kukharenkoite-(La) (Ba2La(CO3)3F), (013) slab, F-terminated, with 4 O beneath by r2SCAN => displacement of surface fluorine atoms away from the middle of the slab -0.44 Å
MgZn2BeO4 (I-42m) by r2SCAN => constant-volume specific heat (Cv, 298 K) 0.625 J g⁻¹ K⁻¹
SrAuCuSi2 (I-4m2), (100) slab, 8.5 Å slab by LDA => density of states within about 0.2 eV of the Fermi energy 0.381 states/eV per atom
HgAsP (C2) by r2SCAN (remark: doubtful: it relaxed to a cell whose proportions differ from the given one's by over 8%) => density of states within about 0.2 eV of the Fermi energy 0.236 states/eV per atom
Nb2RuCo (P4/mmm) by r2SCAN => wavenumber of the lowest-lying optical phonon at the Brillouin zone centre (negative if imaginary) 108.7 1/cm
cubic Sc2O3 (Ia-3), interstitial Mo, in the growth that favours it most by r²SCAN with HSE06 band edges (remark: further charges may be stable) => formation energy (charge +6, Fermi level at VBM) -8.48 eV, formation energy (charge +5, Fermi level at VBM) -7.54 eV, formation energy (charge +4, Fermi level at VBM) -6.22 eV, formation energy (charge +3, Fermi level at VBM) -4.59 eV
CePd2Si2 (I4/mmm), dilute La impurity by r2SCAN (remark: it replaces Ce) => solution enthalpy at the solid solubility limit 0.01 eV, solute misfit volume 2.5 Å³ per solute atom
CuNiF4 (P21/c) by r²SCAN+U => ΔE_hull 1 meV per atom, D_calc 4.91 g/cm³
GaAlBiSb (Cc) by PET-MAD-S 1.6 (machine-learned potential) => vt (polycrystal) 2.116 km s⁻¹, elastic-constant Debye temperature TD 223.9 K
WMo3Te2Se6 (P3m1) by r²SCAN+rVV10 => electron effective mass 0.78 m_0
rhombohedral LaAlO3 (R-3c) by HSE06 => calculated Eg^dir 5.37 eV, calculated fundamental gap including spin–orbit effects 5.31 eV [experimental value: band gap = 5.6 eV (single crystal, optical measurement), band gap = 5.6 eV (perovskite)]
Na2CoPd2O6 (C2/m) by HSE06 => calculated Eg^dir 2.20 eV
stannite-type Cu2ZnGeSe4, temperature: 300 K by r2SCAN => lattice thermal conductivity 7.0 W/mK, κL (isotopically pure) 7.1 W/mK, κph with boundary scattering for 100 nm grains 3.0 W/mK, lattice thermal diffusivity 3.9 mm²/s, ρc_v 1.81 MJ/(m³ K), anharmonic linewidth/frequency (heat-capacity-weighted, %) 2.3 [experimental value: Cu2ZnGeSe4 (phase not stated): thermal conductivity = 3.21 W/(m K) (300 K)]
wittichenite (BiCu3S3) by r2SCAN => dE_g/dP -33.7 meV/GPa, calculated band gap volume deformation potential 1.28 eV, calculated direct band gap deformation potential ∂Eg,dir/∂ln V 0.24 eV, bulk modulus −V(∂P/∂V) 37.8 GPa
Zr3O (R32) by r2SCAN => mean onsite force constant of the zirconium atoms 171 N/m, mean onsite force constant of the oxygen atoms 161 N/m
C4H3N3O4Zn (Pca21) by r²SCAN+rVV10 => B0 20 GPa
Tb3ReO7 (Amm2), temperature: 300 K by r2SCAN => 50% thermal conductivity accumulation frequency at 100 nm grain size 59 1/cm, 90% thermal conductivity accumulation frequency at 100 nm grain size 210 1/cm
MgHf3Zn4 (Pmmm) by r2SCAN => shortest Mg–Zn distance 2.82 Å, shortest Hf–Zn distance 2.83 Å
ScHf5Zr3 (P63/mcm) by r2SCAN => electron occupation of the 3d subshell per scandium atom 1.7, normalized first moment of the occupied Sc 3d projected density of states about EF -1.19 eV, electron occupation of the 5d subshell per hafnium atom 3.0, normalized first moment of the occupied Hf 5d projected density of states about EF -1.50 eV, electron occupation of the 4d subshell per zirconium atom 3.3, normalized first moment of the occupied Zr 4d projected density of states about EF -1.43 eV
ordered Hf0.5Zr0.5Ru (Fm-3m), Mössbauer signal from 99Ru nuclei by r2SCAN => Ru isomer shift δ (vs. Ru metal) -0.07 mm/s, Ru quadrupole coupling constant 0.00 mm/s
CsB3O5 (P212121) by HSEsol => calculated Eg^dir 7.25 eV [experimental value: optical gap = 7.42 eV (absorption edge)]
ordered CuTe0.25Se0.5S0.25 (I-4) by r2SCAN => B0 77 GPa
Sc2CrTeO8 (Cmmm) by r2SCAN => cell volume per atom 11.3 Å³/atom
Y2Mg3UN6 (C2/m) by r2SCAN => m*_DOS (electrons) 6.0 m_0, NC (300 K) 3.6e+20 cm⁻³, energy distance from the lowest conduction band to the next 0.63 eV, hole effective mass 1.4 m_0, mh* (DOS) 2.5 m_0, 300 K effective density of valence-band states NV 9.9e+19 cm⁻³
BiCuO3 (Pnma), conduction-band electrons by r²SCAN + spin-orbit coupling (remark: The undoped crystal's own electrons and holes change the coefficient by 10 μV/K or more up to 10¹⁸ per cm³ at 600 K and up to 10¹⁹ at 900 K, and the second set's often at heavier doping and lower temperature too. Those values hang on the gap, and on giving electrons and holes the same relaxation time. r2SCAN usually makes a gap too narrow) => Seebeck coefficient S at T = 900 K and doping concentration 1e+18 cm⁻³ -97 μV/K, Seebeck coefficient S at T = 900 K and doping concentration 1e+19 cm⁻³ -298 μV/K, Seebeck coefficient S at T = 900 K and doping concentration 1e+20 cm⁻³ -397 μV/K, Seebeck coefficient S at T = 900 K and doping concentration 1e+21 cm⁻³ -208 μV/K
ScRhCuAu (Pmmm) by r2SCAN => imaginary part of the interband dielectric function at 3 eV 19, imaginary part of the interband dielectric function at 5 eV 7.2
weberite-type Ag2Te2O7 by HSE06 + spin-orbit coupling => S_undoped(600 K) with DOS scattering -528 μV/K, S_undoped(900 K) with DOS scattering -352 μV/K
Sr2In3Ge (Cm) by r2SCAN => ρλ along the worst axis 42.0 ×10⁻¹⁶ Ω m²
CsDyZnTe3 (Cmcm) by r²SCAN+rVV10 => magnitude of the Zn quadrupole coupling constant 7.94 MHz, highest ν_NQR(Zn) 2.26 MHz
Co2FePaO6 (R3) by r²SCAN+U => formation enthalpy -2.24 eV atom⁻¹
Ru2FeSi (P4/mmm) by r2SCAN => ωp 4.91 eV, Fermi velocity vF (rms) 5.74 ×10⁵ m/s, figure of merit ρ0λ 13.2 ×10⁻¹⁶ Ω m², min. plasma freq. 2.32 eV, largest principal value of ωp 5.79 eV, figure of merit ρλ along the optimal transport axis 9.53 ×10⁻¹⁶ Ω m²
Na3NiGa2O6 (C2/m) by r²SCAN+U => cell volume per atom 10.1 Å³/atom